Simulation summary

crystal	space group	system	functional	remark	result	measured
tetragonal La5 Si3	I4/mcm, tetragonal	-	r2SCAN	-	energy above hull 41 meV/atom; cohesive energy 4.84 eV/atom; states at Fermi level 0.78 per eV per atom; unenhanced Sommerfeld coefficient 14.72 mJ/(mol K²); density 5.68 g/cm³	density 5.828 g/cm³ (X-ray)
TaAlCo4	F-43m	on the lattice of TaNiCo4	PBEsol+DMFT	-	electronic heat capacity coefficient γ 24.570 mJ/(mol K²)	-
monoclinic Ga3 Ir1 Sc3	C2/m, monoclinic	-	r2SCAN	-	energy above hull 42 meV/atom; cohesive energy 4.74 eV/atom; states at Fermi level 0.52 per eV per atom; unenhanced Sommerfeld coefficient 8.61 mJ/(mol K²); density 6.75 g/cm³; formation energy with spin-orbit coupling -0.776 eV/atom	-
monoclinic F5 Fe1 Y1	C2/c, monoclinic	-	r2SCAN+U	-	vibrational entropy (50 K) 16.8 J/(mol K); vibrational entropy (100 K) 56.7 J/(mol K); vibrational entropy (200 K) 131.6 J/(mol K); vibrational entropy (298 K) 188.3 J/(mol K); vibrational entropy (600 K) 301.0 J/(mol K); vibrational entropy (1000 K) 387.8 J/(mol K)	-
orthorhombic Ni1 Sn1 Tb1	Pnma, orthorhombic	-	r2SCAN	4f levels left out	energy above hull 0.0 meV/atom; states at Fermi level 0.56 per eV per atom; unenhanced Sommerfeld coefficient 3.96 mJ/(mol K²); density 9.17 g/cm³; formation energy with spin-orbit coupling -0.710 eV/atom	-
tetragonal Pd1 V8	I4/mmm, tetragonal	at 4.5 gigapascals	PBEsol+DMFT	-	electronic heat capacity coefficient γ 26.856 mJ/(mol K²)	-
tetragonal B1 C1 Fe1 Ti1	P4/nmm, tetragonal	-	PBEsol+DMFT	not the ground state	electronic heat capacity coefficient γ 12.304 mJ/(mol K²)	-
cubic Ir2 N1 Zr4	Fd-3m, cubic	-	r2SCAN	-	energy above hull 0.0 meV/atom; cohesive energy 7.17 eV/atom; states at Fermi level 0.74 per eV per atom; unenhanced Sommerfeld coefficient 12.11 mJ/(mol K²); density 10.58 g/cm³; formation energy with spin-orbit coupling -1.203 eV/atom	-
tetragonal Eu1 Fe1 Os1 P2	I-4m2, tetragonal	-	r2SCAN	-	energy above hull 30 meV/atom; cohesive energy 5.12 eV/atom; states at Fermi level 0.50 per eV per atom; unenhanced Sommerfeld coefficient 5.90 mJ/(mol K²); density 8.86 g/cm³; formation energy with spin-orbit coupling -0.770 eV/atom	-
Ti6MoIn	R-3m	-	r2SCAN	-	energy above hull 23 meV/atom; cohesive energy 4.64 eV/atom; states at Fermi level 0.87 per eV per atom; unenhanced Sommerfeld coefficient 16.40 mJ/(mol K²); density 5.86 g/cm³	-
orthorhombic As2 Ba1 Co1 Rh1	F222, orthorhombic	-	PBEsol+DMFT	-	electronic heat capacity coefficient γ 16.440 mJ/(mol K²)	-
tetragonal C1 Ir1 Pt1 Y2	P4/mmm, tetragonal	-	r2SCAN	-	energy above hull 71 meV/atom; cohesive energy 6.59 eV/atom; states at Fermi level 0.37 per eV per atom; unenhanced Sommerfeld coefficient 4.30 mJ/(mol K²); density 10.21 g/cm³; formation energy with spin-orbit coupling -0.834 eV/atom	-
monoclinic Ba4 Cl2 Pd1 Pt1	P2/m, monoclinic	-	r2SCAN+rVV10	-	energy above hull 28 meV/atom; cohesive energy 4.26 eV/atom; states at Fermi level 0.62 per eV per atom; unenhanced Sommerfeld coefficient 11.76 mJ/(mol K²); density 5.66 g/cm³; formation energy with spin-orbit coupling -1.481 eV/atom	-
monoclinic C1 Si2 W2 Y2	C2/m, monoclinic	-	r2SCAN	-	energy above hull 0.0 meV/atom; cohesive energy 6.48 eV/atom; states at Fermi level 0.25 per eV per atom; unenhanced Sommerfeld coefficient 4.13 mJ/(mol K²); density 8.29 g/cm³; formation energy with spin-orbit coupling -0.600 eV/atom	-
rhombohedral Hf4 Se8 Sr1	R-3m, rhombohedral	-	r2SCAN+rVV10	-	energy above hull 8 meV/atom; cohesive energy 5.51 eV/atom; states at Fermi level 0.32 per eV per atom; unenhanced Sommerfeld coefficient 9.6 mJ/(mol K²); density 6.74 g/cm³; formation energy with spin-orbit coupling -1.637 eV/atom	-
Ge1 Mn1 Zr1	-	(001)-oriented film, ~14 Å thick, indexed on the ordered crystal's axes, outermost Zr replaced by Hf	PBEsol+DMFT	-	electronic heat capacity coefficient γ 14.451 mJ/(mol K²)	-
tetragonal Cd1 Ge1 Rb2 Te4	I-42m, tetragonal	-	r2SCAN, harmonic	-	ratio of the lowest phonon gap's upper edge to its lower (1 if there is no gap) by r2SCAN 1.06; zero-point energy by r2SCAN 17.7 meV per atom; vibrational entropy at 298 K by r2SCAN 392.0 J/(mol K)	-
cubic Ni1 P1 Rh1	F-43m, cubic	-	r2SCAN	-	lowest optical phonon at the zone centre (negative if imaginary) 237.8 cm⁻¹; mean linear thermal expansion coefficient at 300 K 9.037 10⁻⁶/K; mean Grüneisen parameter at 300 K 2.060; heat capacity at constant pressure at 300 K 68.85 J/(mol K); entropy at 298.15 K 79.23 J/(mol K)	-
VMoS4	P-6m2	-	r2SCAN+rVV10	-	energy above hull 7 meV/atom; cohesive energy 4.89 eV/atom; states at Fermi level 0.12 per eV per atom; unenhanced Sommerfeld coefficient 1.62 mJ/(mol K²); density 4.26 g/cm³	-
orthorhombic chromium monouranate (CrUO$_4$)	Pbcn, orthorhombic	-	r2SCAN+U	-	vibrational entropy (50 K) 6.6 J/(mol K); vibrational entropy (100 K) 25.2 J/(mol K); vibrational entropy (200 K) 71.4 J/(mol K); vibrational entropy (298 K) 112.8 J/(mol K); vibrational entropy (600 K) 203.4 J/(mol K); vibrational entropy (1000 K) 276.6 J/(mol K)	-
monoclinic Ge1 O4 Ti1	P2/c, monoclinic	-	PBEsol	-	lowest optical phonon at the zone centre (negative if imaginary) 164.4 cm⁻¹; mean linear thermal expansion coefficient at 300 K 5.809 10⁻⁶/K; mean Grüneisen parameter at 300 K 1.317; heat capacity at constant pressure at 300 K 109.02 J/(mol K); entropy at 298.15 K 88.56 J/(mol K)	-
tetragonal platinum monosilicide (PtSi)	P4/nmm, tetragonal	-	r2SCAN	-	entropy at 298.15 K 61.66 J/(mol K)	-
triclinic B2 Ba2 Fe1 O6	P-1, triclinic	-	r2SCAN+U	-	vibrational entropy (50 K) 21 J/(mol K); vibrational entropy (100 K) 70 J/(mol K); vibrational entropy (200 K) 161 J/(mol K); vibrational entropy (298 K) 231 J/(mol K); vibrational entropy (600 K) 383 J/(mol K); vibrational entropy (1000 K) 512 J/(mol K)	-
orthorhombic Ga1 Sc1 Se5 Sr2	Cmc2$_1$, orthorhombic	-	r2SCAN+rVV10	-	vibrational entropy (50 K) 42.3 J/(mol K); vibrational entropy (100 K) 127.8 J/(mol K); vibrational entropy (200 K) 255.6 J/(mol K); vibrational entropy (298 K) 339.3 J/(mol K); vibrational entropy (600 K) 492.3 J/(mol K); vibrational entropy (1000 K) 605.7 J/(mol K)	-
orthorhombic As4 La2 Ni3 Pd1	C222, orthorhombic	-	PBEsol+DMFT	-	electronic heat capacity coefficient γ 10.98 mJ/(mol K²)	-
trigonal As36 Co10 Fe2 K3	P-3, trigonal	-	r2SCAN, harmonic	-	ratio of the lowest phonon gap's upper edge to its lower (1 if there is no gap) by r2SCAN 1; zero-point energy by r2SCAN 38.5 meV per atom; vibrational entropy at 298 K by r2SCAN 1397 J/(mol K)	-
orthorhombic Ba4 Rh1	Cmce, orthorhombic	-	r2SCAN+rVV10	-	energy above hull 8 meV/atom; cohesive energy 3.11 eV/atom; states at Fermi level 0.72 per eV per atom; unenhanced Sommerfeld coefficient 8.45 mJ/(mol K²); density 4.25 g/cm³	-
monoclinic O6 Se1 Sr2 Zn1	P2$_1$, monoclinic	-	PET-MAD, harmonic, at constant volume, on a structure that the potential relaxed and DFT didn't	-	harmonic heat capacity at 298 K by a learned potential 196 J/(mol K)	-
tetragonal O1 V8	P4$_2$/mnm, tetragonal	-	r2SCAN, harmonic	-	vibrational entropy at 298 K by r2SCAN 204.3 J/(mol K); highest phonon at Γ without the LO shift by r2SCAN 685 cm⁻¹; most imaginary phonon (negative, or 0 if there is none) by r2SCAN 0 cm⁻¹; lowest optical phonon at Γ (negative if imaginary) by r2SCAN 115 cm⁻¹; mean phonon frequency by r2SCAN 265 cm⁻¹; zero-point energy by r2SCAN 49.2 meV per atom	-
1T-zirconium(IV) telluride (ZrTe2)	-	-	r2SCAN+rVV10	-	volume at 300 K 31.38 Å³/atom; density at 300 K 6.11 g/cm³; static bulk modulus 26 GPa; bulk modulus at 0 K 25 GPa; bulk modulus at 300 K 23 GPa; heat capacity at constant pressure at 300 K 74.1 J/(mol K)	density 6.38 g/cm³, heat capacity 74.1 J/(mol K) (298.15 K, low-temperature calorimetry)
V8MoCr2	C2/m	-	r2SCAN+DMFT at 600 K with a fixed double counting	-	magnetic ions' share of the states at the poorer edge of the gap by DMFT, taken as 0 if there is no gap or a wide band sets it 0.00 %; electronic heat capacity coefficient by DMFT 44 mJ/(mol K²)	-
trigonal Ag1 Co2 Cu2 In1	P3m1, trigonal	-	PBEsol+DMFT	-	electronic heat capacity coefficient γ 47.160 mJ/(mol K²)	-